First-principles data

## carborundum (P3m1, #156)
GGA-PBE results
atomic volume: 10.9 Å^3/atom
experiment: SiC (24-layer polytype, R3m): volume 10.37 Å³/atom (diffraction)

## Cs2TeF6 (P-3m1)
r²SCAN results
atomic volume: 20.2 Å^3/atom

## hexagonal close-packed elemental magnesium, +1% equibiaxial strain in (0001)
GGA-PBE results
atomic volume: 23.2 Å^3/atom
experiment: unstrained Mg (P63/mmc): volume 23.79 Å³/atom (diffraction)

## HfO2 (I4/m)
r2SCAN+SOC results
atomic volume: 14.2 Å^3/atom
experiment: HfO2 (P21/c): volume 11.53 Å³/atom (diffraction)

## beta-HgS (F-43m)
PET-OMAD-S (machine-learned potential) results
atomic volume: 25.3 Å^3/atom
experiment: volume 25.05 Å³/atom (diffraction)

## PbFCl-type lanthanum sulfofluoride, +1.5% equibiaxial strain in (001)
GGA-PBEsol results
atomic volume: 18.7 Å^3/atom
experiment: unstrained LaSF (P4/nmm): volume 18.96 Å³/atom (diffraction)

## ScCu2 (I4/mmm)
r²SCAN results
atomic volume: 14.8 Å^3/atom

## Cu3Te2 (P4mm, #99)
r²SCAN results
atomic volume: 19.6 Å^3/atom

## FeSi-type OsSi (P213)
GGA-PBE results
atomic volume: 13.7 Å^3/atom
experiment: volume 13.22 Å³/atom (diffraction)

## TiCuAl (F-43m)
GGA-PBEsol results
atomic volume: 15.8 Å^3/atom

## In2AlN2Sb (I-4m2, #119)
GGA-PBEsol results
atomic volume: 18.2 Å^3/atom

## ScSn2TaO6 (R3, #146)
HSE06+D3 results
atomic volume: 15.8 Å^3/atom